Benchmark for TaCr2 (Fd-3m)

### Entropy at 300 K
| source | value | notes |
|---|---|---|
| PBEsol | 86.25 J/(K mol TaCr2) | calculated |
| r2SCAN | 86.04 J/(K mol TaCr2) | calculated |
| measured | 88.1 J/(mol K) | standard entropy, cubic, 298 K |

### Formation energy
| source | value | notes |
|---|---|---|
| MACE-MPA-0 (machine-learned potential) | -0.13 eV/atom | calculated |
| LDA | -0.105 eV/atom | calculated |
| HSE06 | 0.591 eV/atom | calculated |
| PBE | -0.119 eV/atom | calculated |
| MS-PBEl | 0.025 eV/atom | calculated |
| PBEsol | -0.12 eV/atom | calculated |
| PET-OMat-S (machine-learned potential) | -0.131 eV/atom | calculated |
| r2SCAN+rVV10 | 0.043 eV/atom | calculated |
| r2SCAN | 0.057 eV/atom | calculated |
| RPA@r2SCAN | -0.132 eV/atom | calculated |
| measured | -27 kJ/mol, or -0.0932 eV per atom | formation enthalpy, at 298 K, from earlier thermochemical measurements |
| measured | -26.99 kJ/mol, or -0.09323 eV/atom | formation enthalpy, 298 K, heat capacity combined with earlier thermochemical measurements |

### Lattice constant a
| source | value | notes |
|---|---|---|
| r2SCAN | 6.893 Å | calculated |
| PBE | 6.929 Å | calculated |
| measured | 6.961 Å | MgCu2 type (C15), low-temperature form, X-ray diffraction |
| measured | 6.95 Å | C15 |
| measured | 6.985 Å | - |
| measured | 6.96 Å | C15 |